First-principles data

formula & space group & case & theory & remark & result & lab value \\
\hline
B2 RuAl & - & - & PBEsol & - & mean linear thermal expansion coefficient at 300 K 7.866 10⁻⁶/K; mean Grüneisen parameter at 300 K 1.829; heat capacity at constant pressure at 300 K 45.86 J/(mol K); entropy at 298.15 K 51.34 J/(mol K) & - \\
ZrTaC₂ & P4/mmm, no. 123 & - & PBEsol & - & mean linear thermal expansion coefficient at 300 K 5.612 10⁻⁶/K; mean Grüneisen parameter at 300 K 1.840; heat capacity at constant pressure at 300 K 75.40 J/(mol K); entropy at 298.15 K 73.64 J/(mol K) & - \\
rock-salt YS & Fm-3m & at 1 GPa & PBEsol & - & mean linear thermal expansion coefficient at 300 K 10.27 10⁻⁶/K; mean Grüneisen parameter at 300 K 1.760; heat capacity at constant pressure at 300 K 46.78 J/(mol K); entropy at 298.15 K 58.96 J/(mol K) & - \\
KH & Fm-3m & - & PBE & doubtful & mean linear thermal expansion coefficient at 300 K 39.78 10⁻⁶/K; mean Grüneisen parameter at 300 K 1.204; heat capacity at constant pressure at 300 K 39.98 J/(mol K); entropy at 298.15 K 51.70 J/(mol K) & linear thermal expansion coefficient 31.9 10⁻⁶/K (295 to 543 K, in situ synchrotron powder XRD), heat capacity 37.91 J/(mol K) (B1, 298 K) \\
AlB2-type TaB₂ & - & - & PBEsol & - & mean linear thermal expansion coefficient at 300 K 6.333 10⁻⁶/K; mean Grüneisen parameter at 300 K 1.981; heat capacity at constant pressure at 300 K 50.58 J/(mol K); entropy at 298.15 K 48.39 J/(mol K) & linear thermal expansion coefficient 8.5 10⁻⁶/K, heat capacity 48.12 J/(mol K) (298.15 K), standard entropy 44.4 J/(mol K) (298 K) \\
ZnHgS2 & P-4m2 & - & PET-OMAD-S (machine-learned potential) & - & mean linear thermal expansion coefficient at 300 K 5.774 10⁻⁶/K; mean Grüneisen parameter at 300 K 0.672; heat capacity at constant pressure at 300 K 92.48 J/(mol K); entropy at 298.15 K 145.12 J/(mol K) & - \\
alpha-cristobalite SiO₂ & - & - & PBEsol & doubtful: the k-mesh, or the interpolation on it, may be too coarse & mean linear thermal expansion coefficient at 300 K 29.68 10⁻⁶/K; thermal expansion coefficient across the c axis at 300 K 22.44 10⁻⁶/K; thermal expansion coefficient along the c axis at 300 K 44.16 10⁻⁶/K; mean Grüneisen parameter at 300 K 0.655; heat capacity at constant pressure at 300 K 46.17 J/(mol K); entropy at 298.15 K 47.40 J/(mol K) & linear thermal expansion coefficient 12.5 10⁻⁶/K (α-cristobalite, 293 to 373 K), linear thermal expansion coefficient 52.7 10⁻⁶/K (low cristobalite, along c, 301 to 491 K), heat capacity 45 J/(mol K) (low cristobalite, 298 K), standard entropy 43.4 J/(mol K) (α-cristobalite, 298 K); SiO2 (alpha-quartz, P3121): Grüneisen parameter 0.703 (298 K) \\
NaCl-type YSe & - & - & PBEsol & - & mean linear thermal expansion coefficient at 300 K 12.44 10⁻⁶/K; mean Grüneisen parameter at 300 K 1.874; heat capacity at constant pressure at 300 K 49.46 J/(mol K); entropy at 298.15 K 75.44 J/(mol K) & - \\
L12 Ti₃Al & - & - & PET-OMAD-S (machine-learned potential) & - & mean linear thermal expansion coefficient at 300 K 9.787 10⁻⁶/K; mean Grüneisen parameter at 300 K 1.287; heat capacity at constant pressure at 300 K 92.80 J/(mol K); entropy at 298.15 K 113.16 J/(mol K) & Ti3Al (P63/mmc): linear thermal expansion coefficient 12 10⁻⁶/K (296 to 1273 K) \\
L12 LaPd₃ & Pm3̄m, no. 221 & - & PBEsol & - & mean linear thermal expansion coefficient at 300 K 13.08 10⁻⁶/K; mean Grüneisen parameter at 300 K 2.283; heat capacity at constant pressure at 300 K 100.36 J/(mol K); entropy at 298.15 K 163.96 J/(mol K) & - \\
ordered CdSe₀.₂₅S₀.₇₅ & P4̄3m, no. 215 & - & PBEsol & - & mean linear thermal expansion coefficient at 300 K 3.780 10⁻⁶/K; mean Grüneisen parameter at 300 K 0.444; heat capacity at constant pressure at 300 K 46.84 J/(mol K); entropy at 298.15 K 75.92 J/(mol K) & - \\
cubic TiC & - & under 3 GPa pressure & PET-OMAD-S (machine-learned potential) & - & mean linear thermal expansion coefficient at 300 K 3.221 10⁻⁶/K; mean Grüneisen parameter at 300 K 0.960; heat capacity at constant pressure at 300 K 34.66 J/(mol K); entropy at 298.15 K 25.84 J/(mol K) & TiC (Fm-3m) at ambient pressure: heat capacity 8.04 cal/(mol K) (293 K), standard entropy 5.79 cal/(mol K) (S(298.15 K) - S(0 K)); TiC (NaCl type, Fm-3m) at ambient pressure: linear thermal expansion coefficient 7.7 10⁻⁶/K (298 to 1273 K) \\
Sr & Fm3̄m, no. 225 & - & PBEsol & - & mean linear thermal expansion coefficient at 300 K 21.34 10⁻⁶/K; mean Grüneisen parameter at 300 K 0.978; heat capacity at constant pressure at 300 K 26.03 J/(mol K); entropy at 298.15 K 54.08 J/(mol K) & linear thermal expansion coefficient 23 10⁻⁶/K, Grüneisen parameter 0.93, heat capacity 26.4 J/(mol K) (fcc), standard entropy 54.4 J/(mol K) (298 K) \\
Sn₃PbTe₄ & Pm3̄m, no. 221 & - & PET-OMAD-S (machine-learned potential) & - & mean linear thermal expansion coefficient at 300 K 21.99 10⁻⁶/K; mean Grüneisen parameter at 300 K 2.141; heat capacity at constant pressure at 300 K 205.44 J/(mol K); entropy at 298.15 K 414.80 J/(mol K) & - \\
NaCl-type RbI & - & - & PBEsol & - & mean linear thermal expansion coefficient at 300 K 41.73 10⁻⁶/K; mean Grüneisen parameter at 300 K 1.632; heat capacity at constant pressure at 300 K 52.58 J/(mol K); entropy at 298.15 K 118.20 J/(mol K) & linear thermal expansion coefficient 42 10⁻⁶/K (NaCl type), Grüneisen parameter 1.487 (rock salt, single crystal, 295 K), heat capacity 12.5 cal/(mol K) (298 K), standard entropy 118 J/(mol K) (298.15 K, evaluated compilation) \\
ordered CdTe₀.₅Se₀.₅ & P4̄m2, no. 115 & - & PET-OMAD-S (machine-learned potential) & - & mean linear thermal expansion coefficient at 300 K 5.095 10⁻⁶/K; mean Grüneisen parameter at 300 K 0.532; heat capacity at constant pressure at 300 K 48.58 J/(mol K); entropy at 298.15 K 91.36 J/(mol K) & - \\
rock-salt CaSe & - & - & PBEsol & - & mean linear thermal expansion coefficient at 300 K 14.67 10⁻⁶/K; mean Grüneisen parameter at 300 K 1.470; heat capacity at constant pressure at 300 K 48.48 J/(mol K); entropy at 298.15 K 69.80 J/(mol K) & heat capacity 48.1 J/(mol K) (B1, 298.15 K), standard entropy 69.1 J/(mol K) (298 K) \\
rock-salt ScAs & Fm-3m & - & PET-OMAD-S (machine-learned potential) & - & mean linear thermal expansion coefficient at 300 K 11.69 10⁻⁶/K; mean Grüneisen parameter at 300 K 1.603; heat capacity at constant pressure at 300 K 47.26 J/(mol K); entropy at 298.15 K 59.44 J/(mol K) & - \\
Y₂LuB₆ & R3̄m, no. 166 & - & PBEsol & - & mean linear thermal expansion coefficient at 300 K 5.976 10⁻⁶/K; mean Grüneisen parameter at 300 K 1.229; heat capacity at constant pressure at 300 K 162.63 J/(mol K); entropy at 298.15 K 141.57 J/(mol K) & - \\
tetragonal rutile SnO₂ & - & - & PBEsol & - & mean linear thermal expansion coefficient at 300 K 3.727 10⁻⁶/K; mean Grüneisen parameter at 300 K 0.815; heat capacity at constant pressure at 300 K 56.64 J/(mol K); entropy at 298.15 K 55.20 J/(mol K) & linear thermal expansion coefficient 4 10⁻⁶/K (298 to 623 K), Grüneisen parameter 0.88, heat capacity 52.59 J/(mol K) (cassiterite, 298 K), standard entropy 49 J/(mol K) (298 K) \\
face-centered cubic Ag & - & - & PET-OMAD-S (machine-learned potential) & - & mean linear thermal expansion coefficient at 300 K 16.86 10⁻⁶/K; mean Grüneisen parameter at 300 K 2.346; heat capacity at constant pressure at 300 K 25.11 J/(mol K); entropy at 298.15 K 40.66 J/(mol K) & linear thermal expansion coefficient 19.7 10⁻⁶/K, Grüneisen parameter 2.47 (at normal volume (V/V0 = 1)), heat capacity 24.8 J/(mol K) (300 K), standard entropy 42.55 J/(mol K) (native silver, 298 K) \\
Pd & Fm-3m & at 2 GPa & PET-OMAD-S (machine-learned potential) & - & mean linear thermal expansion coefficient at 300 K 11.06 10⁻⁶/K; mean Grüneisen parameter at 300 K 2.598; heat capacity at constant pressure at 300 K 24.38 J/(mol K); entropy at 298.15 K 34.98 J/(mol K) & Pd (Fm-3m) at ambient pressure: linear thermal expansion coefficient 11.8 10⁻⁶/K (273 to 373 K), Grüneisen parameter 2.23 (derived from expansion, compressibility and heat capacity), heat capacity 26 J/(mol K) (298.15 K, evaluated compilation), standard entropy 37.6 J/(mol K) (298 K) \\
MgTe & Cmc21 & - & PBEsol & - & mean linear thermal expansion coefficient at 300 K 2.637 10⁻⁶/K; mean Grüneisen parameter at 300 K 0.247; heat capacity at constant pressure at 300 K 47.00 J/(mol K); entropy at 298.15 K 78.46 J/(mol K) & MgTe (phase not stated): standard entropy 74.5 J/(mol K) (298 K) \\
CsCl-type CaTl & Pm3̄m, no. 221 & - & PBEsol & - & mean linear thermal expansion coefficient at 300 K 21.02 10⁻⁶/K; mean Grüneisen parameter at 300 K 1.570; heat capacity at constant pressure at 300 K 50.90 J/(mol K); entropy at 298.15 K 96.26 J/(mol K) & - \\
B2 IrAl & - & - & PBEsol & - & mean linear thermal expansion coefficient at 300 K 7.837 10⁻⁶/K; mean Grüneisen parameter at 300 K 2.101; heat capacity at constant pressure at 300 K 45.42 J/(mol K); entropy at 298.15 K 54.80 J/(mol K) & - \\
ordered Ba₀.₂₅Sr₀.₇₅S & Pm3̄m, no. 221 & - & PET-OMAD-S (machine-learned potential) & - & mean linear thermal expansion coefficient at 300 K 13.88 10⁻⁶/K; mean Grüneisen parameter at 300 K 1.468; heat capacity at constant pressure at 300 K 48.50 J/(mol K); entropy at 298.15 K 72.88 J/(mol K) & - \\
fcc Cu & - & under 3 GPa pressure & PBEsol & - & mean linear thermal expansion coefficient at 300 K 12.84 10⁻⁶/K; mean Grüneisen parameter at 300 K 1.974; heat capacity at constant pressure at 300 K 24.07 J/(mol K); entropy at 298.15 K 30.62 J/(mol K) & Cu (Fm-3m) at ambient pressure: heat capacity 24.5 J/(mol K) (solid), standard entropy 33.15 J/(mol K) (298.15 K); Cu (fcc, Fm-3m) at ambient pressure: linear thermal expansion coefficient 16.7 10⁻⁶/K, Grüneisen parameter 1.96 \\
NaI & Fm3̄m, no. 225 & - & PBEsol & - & mean linear thermal expansion coefficient at 300 K 41.60 10⁻⁶/K; mean Grüneisen parameter at 300 K 1.748; heat capacity at constant pressure at 300 K 52.14 J/(mol K); entropy at 298.15 K 97.50 J/(mol K) & linear thermal expansion coefficient 45 10⁻⁶/K (300 K), Grüneisen parameter 1.71 (NaCl structure, from thermal data), heat capacity 52.1 J/(mol K) (298 K), standard entropy 98.53 J/(mol K) (298 K) \\
cubic BAs & - & - & PET-OMAD-S (machine-learned potential) & - & mean linear thermal expansion coefficient at 300 K 3.971 10⁻⁶/K; mean Grüneisen parameter at 300 K 0.755; heat capacity at constant pressure at 300 K 34.80 J/(mol K); entropy at 298.15 K 32.98 J/(mol K) & linear thermal expansion coefficient 3.85 10⁻⁶/K (zinc blende, 298 K, temperature-dependent X-ray diffraction), Grüneisen parameter 0.82 (cubic), heat capacity 34 J/(mol K) (zincblende, 300 K), standard entropy 31.5 J/(mol K) (298 K) \\
LaSc₃As₄ & Pm3̄m, no. 221 & - & LDA & - & mean linear thermal expansion coefficient at 300 K 11.09 10⁻⁶/K; mean Grüneisen parameter at 300 K 1.597; heat capacity at constant pressure at 300 K 191.36 J/(mol K); entropy at 298.15 K 260.96 J/(mol K) & - \\
CaCd & R-3m & - & PET-OMAD-S (machine-learned potential) & - & mean linear thermal expansion coefficient at 300 K 20.06 10⁻⁶/K; mean Grüneisen parameter at 300 K 1.444; heat capacity at constant pressure at 300 K 49.80 J/(mol K); entropy at 298.15 K 88.90 J/(mol K) & - \\
half-Heusler ScNiBi & - & - & PBEsol & - & mean linear thermal expansion coefficient at 300 K 10.89 10⁻⁶/K; mean Grüneisen parameter at 300 K 1.650; heat capacity at constant pressure at 300 K 71.85 J/(mol K); entropy at 298.15 K 101.01 J/(mol K) & - \\